rhombohedral Sb2Se3 (R-3m) was studied in HSE06, where its theoretical smallest direct band-gap energy E_g,dir equals 0.38 eV. Experiment gives Sb2Se3 (Pnma) a smallest direct gap of 1.22 eV.
hexagonal LiI was studied in HSE06, where its theoretical smallest direct band-gap energy E_g,dir equals 5.47 eV. Measurements on LiI (P63mc) find an optical gap of 6.12 eV (film, exciton spectrum).
O4 Sb1 V1 (P21/m) was studied in HSE06, where its theoretical smallest direct band-gap energy E_g,dir equals 3.40 eV.
Ag1 O4 Re1 (Cmcm) was studied in HSE06, where its theoretical smallest direct band-gap energy E_g,dir equals 3.78 eV.